Calculated properties

Calculations on Na3LiNiSeO6 [C2] with r2SCAN+U yield an energy above hull of 19 meV/atom and a density of 4.26 g/cm³.
With DFT-r2SCAN, we obtain for the ThRh4B4(101) surface [P4_2/nmc] (terminated by a half-occupied layer of Th2B2, with Rh beneath) a work function of 3.55 eV.
With r2SCAN+rVV10, we obtain for perovskite BaSnO3 a volume of 14.0 Å³ per atom. In experiments on it, the volume is 13.87 Å³/atom (diffraction).
With r2SCAN+rVV10, we obtain for AgBi2US6 [R3] a nearest neighbours (Ag–S) of 2.59 Å, a nearest neighbours (U–S) of 2.61 Å and a nearest neighbours (Bi–S) of 2.79 Å.
Calculations on PtNi [R-3m] (on the lattice of CuNi) with DFT-PBEsol yield a lowest optical phonon at the zone centre (negative if imaginary) of 171.3 cm⁻¹.
With r2SCAN+U, we obtain for FeSO3 [R-3] a shear modulus of 30.4 GPa, a Young's modulus of 80.5 GPa, a Poisson ratio of 0.32, a density of 3.67 g/cm³, a hydrostatic bulk modulus of 76.5 GPa and a universal anisotropy index of 0.61.
With DFT-r2SCAN, we obtain for Y4Au9Al13 [P-6m2] a volume of 18.6 Å³ per atom.
Calculations on CdGaAlSeS2Te [P1] with DFT-PBEsol yield a calculated band gap of 1.57 eV.
With SCAN, we obtain for ZrAlSe [P4/nmm] a density of states within about 0.2 eV of the Fermi level of 0.466 states/eV per atom.
Calculations on Pd2AuSn2 [P-3m1] with DFT-PBEsol yield a lowest optical phonon at the zone centre (negative if imaginary) of 69.12 cm⁻¹.
With HSE06 with spin–orbit coupling, we obtain for conduction electrons in BaTeO3 [P2_1/m] a highest power factor over relaxation time (300 K) of 11 ×10¹⁰ W/(m K² s), a highest power factor over relaxation time (600 K) of 20 ×10¹⁰ W/(m K² s) and a highest power factor over relaxation time (900 K) of 29 ×10¹⁰ W/(m K² s).
With DFT-PBEsol, we obtain for Ni substituting for Cu in Cu2ZnSiSe4 [Pmn21] (1 in 8) a net spin moment of the cell of 0.977 μB and a largest spin moment on one atom of 0.592 μB.
Calculations on free holes in KNaTiO3 [C2/c] with HSE06 with spin–orbit coupling yield a Seebeck coefficient at 600 K (doping 1e+18 per cm³) of 758 μV/K, a Seebeck coefficient at 600 K (doping 1e+19 per cm³) of 560 μV/K, a Seebeck coefficient at 600 K (doping 1e+20 per cm³) of 363 μV/K and a Seebeck coefficient at 600 K (doping 1e+21 per cm³) of 183 μV/K.
With DFT-r2SCAN, we obtain for Pd13Pt2 [P-1] an electrons per atom (filled shells, Pd 4d) of 9.2, a band centre from the Fermi level (filled shells, Pd 4d) of -2.64 eV, an electrons per atom (filled shells, Pt 5d) of 8.9 and a band centre from the Fermi level (filled shells, Pt 5d) of -3.09 eV.
With DFT-HSE06, we obtain for Fe_Bi in BiPS4 [Ibca] (8e Wyckoff site, (x, y, z) = (0, 0.25, 0.11)) (remark: further charges may be stable) a transition level above valence band (+3/+2) of 0.26 eV, a transition level below conduction band (+3/+2) of 2.02 eV, a transition level above valence band (+2/-1) of 1.05 eV and a transition level below conduction band (+2/-1) of 1.24 eV.
With r2SCAN+rVV10, we obtain for La9CSb5O4 [P4/n] a mean Bader basin volume (La) of 23.0 Å³, a mean Bader basin volume (C) of 18.5 Å³, a mean Bader basin volume (Sb) of 47.5 Å³ and a mean Bader basin volume (O) of 14.7 Å³.